We ran r2SCAN+rVV10 on cubic TbAs(100)/rhombohedral Bi₂Se₃(0001) and found that its minimum distance across the interface d_min is 3.10 Å and its interface dipole potential is -0.72 eV.
We ran r2SCAN on MnAl (manganese aluminum) [Pmma] and found that its maximum ρλ over the transport axes is 28.9 ×10⁻¹⁶ Ω m².
We ran r2SCAN+U on Tl2CuNp3O12 [P-1] and found that its calculated smallest direct band-gap energy E_g,dir is 0.67 eV and its bandgap calculated with spin–orbit coupling (SOC) is 0.49 eV.
When Fr₂KGdAt₆ [Fm3̄m] is calculated with r2SCAN+rVV10 shifted to the HSE06 gap, the lowest photon energy with direct absorption coefficient α_dir ≥ 10 μm⁻¹ is 4.55 eV, the absorption coefficient at 589 nm from direct transitions is 0.00 per μm and the maximum theoretical PV efficiency for a 0.5-micrometer-thick absorber (direct absorption only) is 0.8 %.
When cubic YB₁₂(100)/tetragonal TlAlF₄(001) is calculated with r2SCAN+rVV10, the minimum distance across the interface d_min is 2.83 Å and the interface dipole potential is 0.561 eV.
When holes in SrBeF₄ (strontium tetrafluoroberyllate) [P2₁/c] is calculated with HSE06 + SOC (remark: The holes are so heavy that they may hop rather than move in bands, which the calculation assumes), the thermopower S with 1e+18 carriers/cm³ at 300 K is 790 μV/K, the thermopower S with 1e+19 carriers/cm³ at 300 K is 592 μV/K, the thermopower S with 1e+20 carriers/cm³ at 300 K is 394 μV/K and the thermopower S with 1e+21 carriers/cm³ at 300 K is 198 μV/K.
When ZrTe₃ (zirconium tritelluride) [P2₁/m] is calculated with PBEsol + SOC, the ρ(300 K) is 40.0 μΩ·cm. In experiments on it, the resistivity is 100 μΩ cm (single crystal, 300 K, four-probe).
We ran r2SCAN on Sc₂CuAl₉ [P4/mmm] (remark: metallic, and in good metals electrons carry most of the heat) and found that its Pugh ratio (K/G) is 1.60, its longitudinal elastic wave velocity (v_l) is 7.21 km s⁻¹, its v_t is 4.21 km s⁻¹, its average elastic wave velocity v_m is 4.67 km s⁻¹, its θ_Debye is 548 K and its κ_L,min is 1.4 W/m·K.
We ran HSE06 + SOC on n-type conduction in Ba₄BiPO [I4mm] and found that its thermopower S with 1e+18 carriers/cm³ at 300 K is -343 μV/K, its thermopower S with 1e+19 carriers/cm³ at 300 K is -161 μV/K and its thermopower S with 1e+20 carriers/cm³ at 300 K is -52 μV/K.
When the (0001) face of Ba₂AsF [R3̄m] (atoms: as cut) is calculated with r2SCAN+rVV10, the VBM depth below vacuum (semi-local functional) is 3.68 eV and the surface electron affinity (semilocal DFT) is 2.46 eV.
We ran r2SCAN on Hf₄Mn₃Ru [P4/mmm] and found that its real part of the dielectric function at 633 nm is 5.4 and its dielectric loss factor ε″ at 633 nm wavelength is 19.
When the (100) face of NaAlTi₃O₈ [Cm] is calculated with r2SCAN, the surface energy γ is 1.08 J/m2.
We ran r2SCAN on MgPd₇Te₂ [I4/mmm] and found that its volume per atom is 17.9 Å3/atom.
When P42/mnm TaO2(100) on Fm-3m HfO2(110), fit 3 is calculated with r2SCAN+rVV10 (remark: this method failed a lab check: work of separation), the work of separation is 1.91 J/m2.
We ran SevenNet-0+D3(BJ) (machine-learned potential) on an ultrathin sheet of SrMgBiI [R3̄m] (1L) and found that its cleaving energy is 0.18 J/m2.
We ran r2SCAN on Mg2TiPd8 [C2/m] and found that its imaginary part of the interband dielectric function at 0.5 eV is 66, its imaginary part of the interband dielectric function at 0.75 eV is 51, its imaginary part of the interband dielectric function at 1 eV is 46, its imaginary part of the interband dielectric function at 1.25 eV is 40, its imaginary part of the interband dielectric function at 1.5 eV is 38 and its imaginary part of the interband dielectric function at 2 eV is 31.
We ran r2SCAN+rVV10 on Cs3RbK2Bi2 [P3m1] and found that its average on-site force constant of Cs is 19 N/m, its average on-site force constant of Rb is 16 N/m, its average on-site force constant of K is 21 N/m and its average on-site force constant of Bi is 32 N/m.
We ran r2SCAN+rVV10 on AgSn2Se4 [I-4] and found that its density of states at the Fermi energy including spin-orbit interaction is 0.34 per eV per atom.
When CuC6H8O4·2H2O [P-1] is calculated with r2SCAN+rVV10, the saturation magnetisation μ_0M_s is 0.059 T.
We ran r2SCAN on titanium(IV) oxide(B) [C2/m] and found that its specific heat at constant volume at 298 K is 0.689 J g⁻¹ K⁻¹.
We ran r2SCAN on Na2CeCuF8 [P-1] and found that its effective density of states in the valence band at 300 K is 5.9e+20 cm⁻³, its energy offset ΔE to the next same-spin valence band is 0.33 eV and its splitting between the highest spin-up and highest spin-down valence states is 0.14 eV.
We ran SevenNet-0 (machine-learned potential) on GaSc₂AlN₄ [Pmmm] and found that its enthalpy of formation is -1.25 eV/atom.
We ran r2SCAN on Hg₃AsS₄Br [P6₃mc] and found that its Raman shift of the strongest line is 255 1/cm, its percent area of the most intense Raman band is 44, its differential Raman cross section per unit volume of the strongest line is 2800 ×10⁻⁹ per cm per sr, its Raman scattering efficiency integrated over the whole spectrum is 6400 ×10⁻⁹ per cm per sr and its average electronic dielectric constant is 6.56.
We ran PBEsol on FrCs₃Br₄ [Cmmm] and found that its volume per atom is 47.3 Å3/atom.
We ran r2SCAN on BaSr₃In₄ [P4/mmm] and found that its reflectivity for light of wavelength 450 nm is 63 %, its reflectivity for light of wavelength 550 nm is 57 %, its reflectivity for light of wavelength 633 nm is 59 % and its reflectivity for light of wavelength 650 nm is 60 %.
We ran r2SCAN on Y₂Ga₂Al₃ [C2/m] and found that its number of electrons in occupied 4d states per Y atom is 2.3, its centroid of the occupied Y 4d PDOS (E_F = 0) is -1.98 eV, its number of electrons in occupied 4s states per Ga atom is 1.0, its centroid of the occupied Ga 4s PDOS (E_F = 0) is -6.85 eV, its number of electrons in occupied 4p states per Ga atom is 2.3 and its centroid of the occupied Ga 4p PDOS (E_F = 0) is -2.97 eV.
We ran r2SCAN+rVV10 on Cs₂Rb₂KCuSb₂ [R3̄m] and found that its convex hull distance ΔE_hull is 33 meV per atom, its cohesive energy E_c is 2.21 eV/atom, its crystal density is 4.08 g/cm3 and its formation enthalpy with spin-orbit coupling is -0.478 eV/atom.
We ran r2SCAN+rVV10 with HSE06 band edges on rhombohedral RbNdSe₂(101̄1)/tetragonal InGaP₂(100) [zincblende (110)] (remark: 4f levels left out) and found that its valence band discontinuity ΔE_v (positive if higher in RbNdSe₂) is -0.72 eV and its conduction band discontinuity ΔE_c (positive if higher in RbNdSe₂) is 0.01 eV.
When GeSi [Pmma] (at 600 K) is calculated with r2SCAN, the median mean free path of heat-carrying phonons is 160 nm, the median speed of heat-carrying phonons is 3.3 km s⁻¹ and the median lifetime of heat-carrying phonons is 43 ps.
When AgTeF₆ [P3̄1c] is calculated with r2SCAN, the net magnetic moment μ is 0.00 μB per atom.
When Sc₂WRh₅B₂ [P4/mbm] is calculated with r2SCAN, the number of electrons in occupied 2p states per B atom is 2.5 and the centroid of the occupied B 2p PDOS (E_F = 0) is -4.80 eV.
When Mo2RhAl [Pmmm] is calculated with r2SCAN, the crystal density is 9.078 g/cm3, the average distance from each atom to its closest neighbor is 2.534 Å, the a is 2.723 Å, the lattice parameter b is 4.221 Å, the c-axis lattice parameter is 5.120 Å and the mean Al-site bond distance (CN = 12) is 2.752 Å.